Computed values

GFN1-xTB (tight binding) run on h-BN, uniaxial strain ε = -0.5% along [11-20] (remark: without LO-TO splitting) finished: highest phonon wavenumber at q = 0 (without LO–TO splitting) = 1269 cm^-1 [experiment: unstrained BN (hexagonal, AA' stacking, P63/mmc): highest zone-centre phonon 1367 cm⁻¹ (infrared spectroscopy)]
r2SCAN+U run on NiCo2F6 (space group P4_2/mnm, no. 136), at a temperature of 300 K finished: intragrain lattice thermal conductivity along a for a grain size of 100 nm = 6.7 W/(m K), phonon thermal conductivity in the b direction inside one 100 nm grain = 6.7 W/(m K), c-axis κ_ph within one 100 nm crystallite = 11 W/(m K)
r²SCAN run on Y2ScCu4Si4 (space group Immm, no. 71) finished: imaginary part of the dielectric constant due to interband transitions at 3 eV = 15, imaginary part of the dielectric constant due to interband transitions at 5 eV = 10
PBEsol+D3 run on Mg3BeSeTe3 (space group Pmm2, no. 25) (remark: doubtful) finished: harmonic average of the effective mass of holes over crystal directions = 0.509 m_0
r2SCAN+rVV10 run on Fm-3m Al(110) on F-43m BeTe(110) (remark: this method failed a lab check: work of separation) finished: ideal work of separation (W_sep) = 0.640 J/m2
MACE-MPA-0 (machine-learned potential) run on NaTmSe2 (space group R-3m, no. 166) finished: mean atomic volume = 25.5 Å³/atom
mTASK run on Mg3SnSi2O8 (space group C2/m) finished: computed minimum vertical band gap = 3.913 eV
r²SCAN run on Hf3Ti2In3 (space group P6_3/mcm, no. 193) finished: density of states at the Fermi energy including spin-orbit interaction = 0.64 per eV per atom
r²SCAN run on BiNb3(PO4)6 (space group R3, no. 146) finished: mean atomic volume = 14.6 Å³/atom
r2SCAN+rVV10 run on Ga2Te5 (space group Cmc2_1, no. 36), at a temperature of 600 K finished: median MFP of heat-carrying phonons = 12 nm, median v_g of heat-carrying phonons = 1.3 km/s, median relaxation time τ of the heat carriers = 9.1 ps
r²SCAN run on Sr2IrPtZn6 (space group Fm-3m) finished: unscreened Drude plasma energy = 4.01 eV, energy of the lowest-lying plasmon = 12.30 eV, fraction of incident sunlight absorbed by an opaque specimen = 61 %, fraction of daylight transmitted by a 10-nm-thick film = 43 %, ⟨ε_2^inter⟩ (800–2500 nm) = 4.0
r²SCAN run on Hf2Ge (space group I4/mcm, no. 140) finished: bulk modulus = 142 GPa
GGA-PBEsol run on Ti3MoNi2 (space group P4/mmm, no. 123) finished: second-order elastic constant C33 = 261.8 GPa, second-order elastic constant C44 = 42.37 GPa, Poisson's ratio (Hill) = 0.369, longitudinal wave speed c_L in a polycrystal = 5.783 km/s, speed of sound (shear waves, polycrystal) = 2.631 km/s, Debye temperature (elastic) = 367.6 K
Boltzmann equation in r2SCAN run on Y3AlO6 (space group Cmc21) finished: fraction of the phonon thermal conductivity carried by interband tunneling at room temperature (r2SCAN BTE) = 8.43 %, lattice thermal conductivity along the least conductive direction at room temperature (BTE, r2SCAN) = 4.03 W/(m K), mean fractional phonon linewidth at room temperature from r²SCAN Boltzmann transport calculations = 1.81 %, isotropic average of the lattice thermal conductivity tensor at room temperature (Boltzmann transport, r2SCAN meta-GGA) = 5.32 W/(m K)
HSE run on AgPbZrNbO6 (space group R3, no. 146) finished: computed band gap = 4.04 eV
r²SCAN run on Bi2O2.625S0.375 (space group P2_1/c, no. 14), statistically disordered mixed crystal (remark: The cell didn't keep the structure that is given, since its atoms moved up to 1.0 Å from their sites, so its values are those of a distorted form) finished: ΔH_f = -1.13 eV/atom
r²SCAN run on Zr2Ni3PtSi4 (space group P-4m2, no. 115) finished: average Zr Bader charge = 1.70 e, average Ni Bader charge = -1.04 e, average Pt Bader charge = -1.98 e, average Si Bader charge = 0.42 e
GGA-PBEsol run on V2CuC (space group R-3m, no. 166) finished: Debye temperature (elastic) = 568.7 K
r2SCAN+rVV10 run on C14H20MnN2O10 (space group P-1, no. 2) finished: net magnetic moment μ = 0.11 Bohr magnetons per atom
GGA-PBEsol run on LaLuV2O8 (space group I-4m2, no. 119), biaxial ε_∥ = -0.5%, (001) plane finished: min. optical phonon freq. at Γ (imag. as negative) = 62.78 cm^-1, average ε_∞ = 4.411, orientationally averaged refractive index in the long-wavelength limit = 2.100, double refraction (n_e − n_o) = 0.206
r²SCAN run on La2Al3Si2 (space group C2/m) finished: worst-axis resistivity scaling figure of merit ρ_0 × λ = 24.3 ×10⁻¹⁶ Ω m²
GGA-PBEsol run on Rb2InGaH4 (space group Amm2), on the lattice of K2InGaH4 finished: min. optical phonon freq. at Γ (imag. as negative) = 71.70 cm^-1
r²SCAN run on ScTa3 (space group Fm-3m, no. 225) finished: computed band gap = 0.00 eV
r²SCAN run on Bi4Ti3O12 (space group Aea2), (100) surface finished: γ_surf = 1.04 J/m2
r²SCAN run on Ba3Ga2Al3 (space group P6_3/mmc, no. 194) finished: highest phonon energy ħω_max = 34 meV
r2SCAN+U shifted to the HSE06 gap run on Fe2P2O7 (space group P2_1/c, no. 14) finished: refractive index at 589 nm for light polarized at 22° to a = 1.74, refractive index at 589 nm at 30° to the c axis = 1.75, refractive index n along [010] at λ = 589 nm = 1.76
HSE06+D3 run on AgGaP2Se6 (space group P-31c, no. 163) finished: computed band gap = 1.38 eV [experiment: AgGaP2Se6 (β, trigonal): band gap 1.91 eV]
HSE run on FeCoNi4 (space group Pmm2, no. 25) finished: net magnetic moment μ = 1.40 Bohr magnetons per atom
HSE06+SOC run on HfTi2O6 (space group C2/m), holes finished: thermoelectric power (TEP) at room temperature with doping of 1e+18 per cubic centimetre = 634 uV/K, thermoelectric power (TEP) at room temperature with doping of 1e+19 per cubic centimetre = 440 uV/K, thermoelectric power (TEP) at room temperature with doping of 1e+20 per cubic centimetre = 272 uV/K, thermoelectric power (TEP) at room temperature with doping of 1e+21 per cubic centimetre = 158 uV/K
r²SCAN run on ScPd6Sn (space group P4/mmm) finished: imaginary part of the dielectric constant due to interband transitions at 0.5 eV = 21, imaginary part of the dielectric constant due to interband transitions at 0.75 eV = 21, imaginary part of the dielectric constant due to interband transitions at 1 eV = 33, imaginary part of the dielectric constant due to interband transitions at 1.25 eV = 43, imaginary part of the dielectric constant due to interband transitions at 1.5 eV = 43, imaginary part of the dielectric constant due to interband transitions at 2 eV = 24
r²SCAN run on Pd8In2Se (space group P4/mmm) (remark: without LO-TO splitting) finished: highest phonon wavenumber at q = 0 (without LO–TO splitting) = 205 cm^-1
HSE run on ordered Mg0.5Hg0.5PbP2 (space group I-4, no. 82) finished: ΔH_f = 0.01 eV/atom